Computed values

RuKO3 (No. 148), biaxial ε∥ = +3%, (0001) plane / PBEsol+DMFT / γel: 4.930 mJ/(mol K²)
Co2Sb2TeS (No. 4) / PBEsol+DMFT / γel: 3.828 mJ/(mol K²)
A15 IrCr3, under 15 GPa pressure / PBEsol+DMFT / γel: 19.568 mJ/(mol K²)
PtRhCuAl3 (I4/mmm) / PBEsol+DMFT / γel: 4.866 mJ/(mol K²)
CrB3 (No. 166) / PBEsol+DMFT / γel: 4.192 mJ/(mol K²)
CuAgCo4 (No. 38) / PBEsol+DMFT / γel: 198.54 mJ/(mol K²)
V (Im-3m), (111) surface, 3.4 Å film / PBEsol+DMFT / γel: 3.629 mJ/(mol K²)
Co2NiAl3 (P3m1), (11-20) surface, 4.0 Å film / PBEsol+DMFT / γel: 86.70 mJ/(mol K²)
Ni2Pt3Ir2 (No. 160) / PBEsol+DMFT / γel: 25.641 mJ/(mol K²)
InPd3 (No. 25) / PBEsol+DMFT / γel: 2.884 mJ/(mol K²)
NiCaO3 (No. 140) / PBEsol+DMFT / γel: 0.310 mJ/(mol K²)
RhMg2 (No. 140) / PBEsol+DMFT / γel: 2.412 mJ/(mol K²)
2H-NbS2, biaxial ε∥ = +1.2%, (0001) plane / PBEsol+DMFT / γel: 8.556 mJ/(mol K²); vs measured: unstrained NbS2 (2H, P63/mmc): Sommerfeld coefficient 18 mJ/(mol K²) (approximate value)
Mn2CrSi (No. 123), (110) facet, 5.9 Å thick film / PBEsol+DMFT / γel: 29.608 mJ/(mol K²)
VMoN2 (P-6m2), (11-20) surface, 5.6 Å film / PBEsol+DMFT / γel: 9.592 mJ/(mol K²)
Fe3ZrB2 (No. 191) / PBEsol+DMFT / γel: 24.828 mJ/(mol K²)
Mn3P (Cmcm), -0.8% uniaxial strain along [010] / PBEsol+DMFT / γel: 55.28 mJ/(mol K²); vs measured: unstrained Mn3P (I-4): Sommerfeld coefficient 104 mJ/(mol K²)
MnP-type PdGe (Pnma) / PBEsol+DMFT / γel: 1.070 mJ/(mol K²)
Ni2TaTe3 (No. 11), isolated sheet, 1-layer-thick film / PBEsol+DMFT / γel: 6.486 mJ/(mol K²)
HfFe4Zr (F-43m), -2% uniaxial strain along [001] / PBEsol+DMFT / γel: 51.864 mJ/(mol K²)
cubic GaV4Se8 / PBEsol+DMFT / γel: 68.00 mJ/(mol K²)
L12 AlTi3 / PBEsol+DMFT / γel: 11.548 mJ/(mol K²)
Co7Ti2 (No. 69), (001) facet, 5.8 Å thick film / PBEsol+DMFT / γel: 85.176 mJ/(mol K²)
MgRh3In2 (Cmmm) / PBEsol+DMFT / γel: 3.654 mJ/(mol K²)